First-principles data

crystalline W3Al/a-HfO2 interface by r2SCAN with HSE06 band edges (remark: a learned potential made the glass; doubtful) -> hole barrier 4.003 eV
NbN(10-11) [P-6m2] on NdB6(111) [Pm-3m] by r2SCAN+rVV10 -> work of separation 2.57 J/m², shortest distance across 1.62 Å, contact potential -0.383 eV
CO2-III (Cmce, #64), pressurized to 2 GPa by r2SCAN+D3(BJ) -> volume 12.2 Å³/atom; vs expt.: CO2 (Pa-3) at ambient pressure: volume 14.82 Å³/atom (150 K, diffraction)
rhombohedral MgReF6 (R-3, #148), pressurized to 10 GPa by GW (G0W0@r2SCAN) -> theoretical band gap 5.83 eV
monoclinic InIrCl6 (C2, #5) by r2SCAN+rVV10 -> electrons per atom (filled shells, In 5s) 0.9, band centre from the valence band top (filled shells, In 5s) -6.99 eV, electrons per atom (filled shells, In 5p) 1.4, electrons per atom (filled shells, Ir 5d) 7.4, band centre from the valence band top (filled shells, Ir 5d) -2.27 eV, electrons per atom (filled shells, Cl 3p) 5.3
trigonal Ba3CeAl2O8 (P-3m1, #164) by r2SCAN -> theoretical band gap 1.73 eV
hexagonal BaSnSi3O9 (P-6c2, #188), N at the O position, Wyck. 6k, x/a = 0.42, y/b = 0.28, z/c = 0.25 by r2SCAN with HSE06 band edges (remark: further charges may be stable) -> unpaired electrons (charge 0) 1, unpaired electrons (charge -1) 0.00
tetragonal MoPt2Ag (P4/mmm, #123) by r2SCAN -> nearest neighbours (Mo–Pt) 2.72 Å, nearest neighbours (Ag–Ag) 2.80 Å
wurtzite GaN, Co_i migration, +1 charge state, unpaired electrons: 2 by r2SCAN (remark: this method missed its lab check) -> migration barrier (within the (0 0 1) plane) 1.07 eV
orthorhombic Cs5Au2OI (Immm, #71) by r2SCAN+rVV10 -> quadrupole coupling size (I) 60.8 MHz, highest NQR line (I) 18.2 MHz
NiSiO3 (C2/c) by r2SCAN+U -> theoretical least direct gap 3.66 eV
orthorhombic Zr7Cr (Cmmm, #65), with the lattice vectors of Ta7Cr by r2SCAN (remark: without LO-TO splitting) -> top optical phonon 253 cm-1
cubic Cu2Co3MnO8 (P213, #198) by r2SCAN+U -> energy above hull 39 meV/atom, density 6.05 g/cm³
CuI (P-3m1), (01-11) surface, ending in Cu over I, from the bulk band edges by HSE06 -> surface electron affinity 2.87 eV; vs expt.: CuI (F-43m): surface electron affinity 3 eV
hexagonal AuRhO2 (P63/mmc, #194) by N12 -> elastic Debye temperature 320.1 K
monoclinic AgGe2As3 (Cc, #9) by r2SCAN -> band centre from the Fermi level (filled shells, As 4s) -11.41 eV, electrons per atom (filled shells, As 4p) 3.6, band centre from the Fermi level (filled shells, As 4p) -3.56 eV